Calculated properties

Calculations on Hf<sub>2</sub>NiAs in #11 with r2SCAN yield a spectral reflectance R(λ) at 450 nm of 39 %, a spectral reflectance R(λ) at 550 nm of 42 %, a spectral reflectance R(λ) at 633 nm of 45 % and a spectral reflectance R(λ) at 650 nm of 45 %.
Calculations on zinc-blende ZnS in F-43m with r²SCAN shifted to the HSE06 gap yield an optical absorption edge at 10 μm⁻¹ (direct transitions only) of 4.54 eV, a direct contribution to the absorption coefficient at 589 nm of 0.00 per μm and an ideal solar cell efficiency for a 0.5 μm thick absorber with direct absorption only of 1.7 %.
With r2SCAN, we obtain for SmNi4Sn2 in No. 140 an average volume of samarium atoms by Bader partitioning of 19.3 Å³, an average volume of nickel atoms by Bader partitioning of 13.7 Å³ and an average volume of tin atoms by Bader partitioning of 19.8 Å³.
With PBEsol with spin–orbit coupling, we obtain for ZrCuSn<sub>2</sub> in #129 a resistivity ρ at 300 K of 30.0 μΩ cm.
With r²SCAN with HSE06 band edges, we obtain for Ti vacancy in NaCuTiS3 in Pnma (in the growth that favours it most) (remark: further charges may be stable) an energy of formation for net charge 0 with the electron chemical potential at the VBM of 1.75 eV, an energy of formation for net charge -1 with the electron chemical potential at the VBM of 2.18 eV and an energy of formation for net charge -2 with the electron chemical potential at the VBM of 2.40 eV.
Calculations on ZnGa<sub>2</sub>GeN<sub>4</sub> in #121 with r²SCAN with spin–orbit coupling yield an E<sub>g</sub> (r2SCAN+SOC) of 2.09 eV. When ZnGa2GeN4 (alloy, P63mc) is measured, the band gap is 3.02 eV.
Calculations on Hf3CoN in Cmcm with r2SCAN yield a Hf–N nearest-neighbor distance of 2.26 angstrom and a Hf–Co nearest-neighbor distance of 2.60 angstrom.
With r2SCAN, we obtain for MgIn<sub>14</sub>Bi in #38 an E<sub>f</sub> of 0.00 eV/atom.
Calculations on MnPdAuAl in #216 with r2SCAN yield an ε<sub>2</sub> at 3 eV excluding the intraband (Drude) term of 7.6 and an ε<sub>2</sub> at 5 eV excluding the intraband (Drude) term of 7.9.
With r²SCAN+U, we obtain for TlLa<sub>2</sub>FeO<sub>6</sub> in #14 a magnitude of m<sub>s</sub>(Fe) with SOC of 3.97 Bohr magnetons.
With HSE06, we obtain for KTlNiCl<sub>6</sub> in #163 a max. abs. magnetic moment per Ni atom (within atomic spheres) of 1.70 Bohr magnetons.
With rev-vdW-DF2, we obtain for BScN2 in P-3m1 a cell volume per atom of 11.9 Å³ per atom.
With r²SCAN shifted to the HSE06 gap, we obtain for KAgSeO4 in P31c an ordinary refractive index at 589 nm of 1.70 and a real part of the refractive index for E ∥ c at 589 nm of 1.71.
Calculations on Mg<sub>3</sub>NF<sub>3</sub> in #221 (T = 600 K) with r2SCAN yield a frequency below which phonons contribute 50% of κ<sub>L</sub> of 112 cm^-1 and a frequency below which phonons contribute 90% of κ<sub>L</sub> of 292 cm^-1.
Calculations on LiTlCl<sub>2</sub> in #63 (-3% equibiaxial strain in (010)) with sX-LDA yield a calculated direct gap E<sub>g</sub>,dir of 4.047 eV.
With r²SCAN with spin–orbit coupling, we obtain for n-type conduction in BaTa<sub>2</sub>O<sub>3</sub>(PO<sub>4</sub>)<sub>2</sub> in #166 a (S²σ/τ)_max at T = 300 K of 11 ×10¹⁰ W/(m K² s), a (S²σ/τ)_max at T = 600 K of 33 ×10¹⁰ W/(m K² s) and a (S²σ/τ)_max at T = 900 K of 52 ×10¹⁰ W/(m K² s).